When CeNi5 (P6/mmm) is measured, the volume is 13.62 Å³/atom (diffraction). At the DFT (r2SCAN) level, the Ce-Ni compound CeNi5 [P6/mmm] shows a mean atomic volume of 13 Å³/atom.

In experiments on Au (Fm-3m), the volume is 16.96 Å³/atom (diffraction). At the DFT-PBEsol level, Au [Fm-3m] shows a mean atomic volume of 17 Å³/atom.

At the r2SCAN+rVV10 level, the barium calcium antimonide BaCa4Sb4 [Cmce] shows a mean atomic volume of 33 Å³/atom.

In experiments on CeNi2 (Fd-3m), the volume is 15.71 Å³/atom (diffraction). At the DFT-PBE level, the Ce-Ni compound CeNi2 [I4/mmm] shows a mean atomic volume of 17 Å³/atom.

At the DFT (r2SCAN) level, the sodium lithium bromide NaLi2Br3 [Cmc21] shows a mean atomic volume of 28 Å³/atom.

According to DFT (r2SCAN), B2AsSb [R3m] (-1.5% uniaxial strain along [0001]) has a mean atomic volume of 16 Å³/atom.

At the DFT (LDA) level, the cesium yttrium telluride CsYTe2 [R-3m] shows a mean atomic volume of 37 Å³/atom.

At the DFT (r2SCAN) level, the Ni-Be compound Ni3Be [P4/mmm] (NM calculation) shows a mean atomic volume of 10 Å³/atom.

Experimentally, FeAlF5 (Immm) has a volume of 11.71 Å³/atom (diffraction). According to DFT-PBE, the iron aluminum fluoride FeAlF5 [Immm] has a mean atomic volume of 12 Å³/atom.

According to DFT (r2SCAN), the Rh-Cd compound RhCd [Pm-3m] has a mean atomic volume of 16 Å³/atom.

At the DFT (r2SCAN) level, the lithium osmium hydride Li4OsH6 [R-3c] shows a mean atomic volume of 9 Å³/atom.

When BaMg2Sb2 (P-3m1) is measured, the volume is 31.92 Å³/atom (diffraction). According to DFT-PBEsol, the barium magnesium antimonide BaMg2Sb2 [C2/m] has a mean atomic volume of 32 Å³/atom.

Experiment gives Ba (Im-3m) a volume of 63.44 Å³/atom (300 K, diffraction). At the DFT (r2SCAN) level, face-centered cubic Ba shows a mean atomic volume of 68 Å³/atom.

According to DFT (r2SCAN), In3AsSe3 [Amm2] has a mean atomic volume of 30 Å³/atom.

According to DFT (r2SCAN), the titanium vanadium selenide TiVSe2 [P-3m1] has a mean atomic volume of 19 Å³/atom.

Experimentally, VO(AsO4) (P21/c) has a volume of 11.92 Å³/atom (298 K, diffraction). According to r2SCAN+U, VO(AsO4) [Cc] has a mean atomic volume of 12 Å³/atom.

In the lab, BeSO4·4H2O (I-4c2) shows a volume of 9.49 Å³/atom (diffraction). According to r2SCAN+rVV10, BeSO4·4H2O [I-4c2] has a mean atomic volume of 9 Å³/atom.

At the DFT (r2SCAN) level, gamma TiAl (biaxial ε∥ = +3%, (001) plane) shows a mean atomic volume of 16 Å³/atom.

According to DFT (r2SCAN), the potassium cobalt hydride K2CoH5 [Immm] has a mean atomic volume of 14 Å³/atom.

According to DFT-PBE, SrRu2GeSi [Fdd2] has a mean atomic volume of 20 Å³/atom.

In experiments on CsVBr3 (P63/mmc), the volume is 31.36 Å³/atom (diffraction). According to DFT-PBE, the cesium vanadium bromide CsVBr3 [P63/mmc] has a mean atomic volume of 33 Å³/atom.

As measured, NbCrN (P4/nmm) has a volume of 11.36 Å³/atom (diffraction). According to DFT (r2SCAN), the niobium chromium nitride NbCrN [P4/nmm] has a mean atomic volume of 11 Å³/atom.

Measurements on CaS (Fm-3m) find a volume of 23.03 Å³/atom (diffraction). At the MACE-MPA-0+D3(BJ) (machine-learned potential) level, rock-salt CaS [Fm-3m] shows a mean atomic volume of 22 Å³/atom.

At the DFT (r2SCAN) level, NaNi2Si2 [I4/mmm] shows a mean atomic volume of 14 Å³/atom.

According to DFT-PBEsol, AlB2N2P [I-4m2] (-1.2% uniaxial deformation along [100]) has a mean atomic volume of 9 Å³/atom.

At the DFT (r2SCAN) level, the francium copper fluoride FrCuF3 [C2221] shows a mean atomic volume of 18 Å³/atom.

At the DFT (r2SCAN) level, the calcium nitride Ca3N [P-3m1] shows a mean atomic volume of 28 Å³/atom.

At the DFT (r2SCAN) level, the barium strontium copper oxide BaSrCu5O8 [Pmmm] shows a mean atomic volume of 15 Å³/atom.

In the lab, Mg (P63/mmc) at ambient pressure shows a volume of 23.24 Å³/atom (diffraction). At the MEAM (force field) level, hcp Mg [P63/mmc] (at 6 GPa) shows a mean atomic volume of 21 Å³/atom.

According to DFT (r2SCAN), the Ca-Mg-Zn compound CaMgZn4 [F-43m] has a mean atomic volume of 18 Å³/atom.

According to DFT-PBEsol, wolframite-type ScTaO4 has a mean atomic volume of 12 Å³/atom.

At the MS2 level, Si4GeC3 [P-43m] shows a mean atomic volume of 13 Å³/atom.